First-principles data

r2SCAN predicts that V₅GeSi₂ (I4/mcm) has a bare Drude plasma energy of 3.06 eV, a position of the lowest plasmon resonance of 20.58 eV, a solar absorptance αs (opaque) of 42 %, a luminous transmittance T_lum for a 10 nm thin film of 24 %, a bandwidth of hyperbolic dispersion of 0.00 eV and a ⟨ε2^inter⟩ (800–2500 nm) of 43.
r2SCAN gives ZrWSi (Pnma) a Zr-4d N(EF) per eV per Zr atom of 0.47, a W-5d N(EF) per eV per W atom of 0.48 and a Si-3p N(EF) per eV per Si atom of 0.078.
r2SCAN predicts that Zn₂Sn₂AsP₃ (C2) (evaluated at temperature T = 300 K) has a lattice component of thermal conductivity (κl) of 26 W/mK, a lattice contribution to thermal conductivity in the isotopically pure limit of 27 W/mK, a lattice thermal conductivity of a polycrystal with 100 nm grains of 7.5 W/mK, a thermal diffusivity of the lattice of 16 mm²/s, an isochoric volumetric heat capacity of 1.62 MJ/(m³ K) and a heat-capacity-weighted anharmonic linewidth-to-frequency ratio in percent of 0.63. As measured, ZnSnP1.5As0.5 (alloy, I-42d) has a thermal conductivity of 2.2 W/(m K) (300 K, flash thermal diffusivity).
r2SCAN gives AgGeSbO₅ (C2/c) a u_rms(Ag) along a at 298 K of 0.130 Å, an rms displacement of Ag along the b axis at 298 K of 0.079 Å, an rms displacement of Ag along c at 298 K of 0.204 Å, a u_rms(Ge) along a at 298 K of 0.066 Å, an rms displacement of Ge along the b axis at 298 K of 0.061 Å and an rms displacement of Ge along c at 298 K of 0.073 Å.
r²SCAN+rVV10 predicts that Ce₃Pt₃Bi₄ (I-43d) has a mean atomic volume of 25 A^3/atom.
rVV10 predicts that Zr₃S₂Se₄ (P-3m1) (-2% biaxial strain parallel to (0001)) has a mean atomic volume of 24 A^3/atom.
r2SCAN predicts that InSbS₄ (I-4) has an electron effective mass m* of 0.43 m_e.
r2SCAN predicts that PbCd₂UO₆ (R-3) has an electron occupation of the 6s subshell per lead atom of 1.9, a Pb 6s-band center vs. VBM (occupied states) of -5.53 eV, an electron occupation of the 6p subshell per lead atom of 0.9, a Pb 6p-band center vs. VBM (occupied states) of -3.39 eV, an electron occupation of the 4d subshell per cadmium atom of 9.9 and a Cd 4d-band center vs. VBM (occupied states) of -7.17 eV.